AgZnGaTe3 [Cm] was studied in r2SCAN+rVV10 (remark: without LO-TO splitting), where its highest Γ-point phonon frequency equals 222 cm⁻¹.
Hf5W [P4/mmm] was studied in GAM (remark: without LO-TO splitting), where its highest Γ-point phonon frequency equals 156 cm⁻¹.
PdCrGeO6 [P42nm] was studied in r2SCAN meta-GGA (remark: without LO-TO splitting), where its highest Γ-point phonon frequency equals 792 cm⁻¹.
NaZnBi [P63mc] was studied in DFT (PBEsol) (remark: without LO-TO splitting), where its highest Γ-point phonon frequency equals 176 cm⁻¹.
Within SevenNet-l3i5 (machine-learned potential), V2Co3 [I4/mmm] (at 8 gigapascals) (remark: without LO-TO splitting) is found to have a highest Γ-point phonon frequency of 311 cm⁻¹.
CaNb2O6 [C2/m] was studied in r2SCAN+U (remark: without LO-TO splitting), where its highest Γ-point phonon frequency equals 862 cm⁻¹. In the lab, CaNb2O6 (Pbcn) shows a highest zone-centre phonon of 904 cm⁻¹ (powder, FT-Raman at room temperature).
Within PET-OMat-S (machine-learned potential), Pd2Au2Zn [I4/mmm] (remark: without LO-TO splitting) is found to have a highest Γ-point phonon frequency of 203 cm⁻¹.
Within r2SCAN meta-GGA, Li2LuYSe4 [P2/m] (remark: without LO-TO splitting) is found to have a highest Γ-point phonon frequency of 266 cm⁻¹.
MoO2I2 [C2/c] (at 2 gigapascals) was studied in rVV10 (remark: without LO-TO splitting), where its highest Γ-point phonon frequency equals 794 cm⁻¹.
Within r2SCAN+U, Mg6NiMnO8 [P4/mmm] (remark: without LO-TO splitting) is found to have a highest Γ-point phonon frequency of 626 cm⁻¹.
InSbO4 [P21/c] was studied in r2SCAN meta-GGA (remark: without LO-TO splitting), where its highest Γ-point phonon frequency equals 770 cm⁻¹.
Ba2ZrS4 [I4/mmm] was studied in r2SCAN+rVV10 (remark: without LO-TO splitting), where its highest Γ-point phonon frequency equals 367 cm⁻¹.
In5N4P [R3m] (at 20 gigapascals) was studied in SevenNet-l3i5 (machine-learned potential) (remark: without LO-TO splitting), where its highest Γ-point phonon frequency equals 624 cm⁻¹.
Hf2SiO [P63/mmc] (+1.5% (0001) biaxial strain) was studied in PET-OMat-S (machine-learned potential) (remark: without LO-TO splitting), where its highest Γ-point phonon frequency equals 383 cm⁻¹.
Within r2SCAN meta-GGA, ordered Hf0.5Ti0.5Au [P4mm] (at 10 gigapascals) (remark: without LO-TO splitting) is found to have a highest Γ-point phonon frequency of 277 cm⁻¹.
MgZnV4O10 [Amm2] was studied in r2SCAN+U (remark: without LO-TO splitting), where its highest Γ-point phonon frequency equals 1016 cm⁻¹.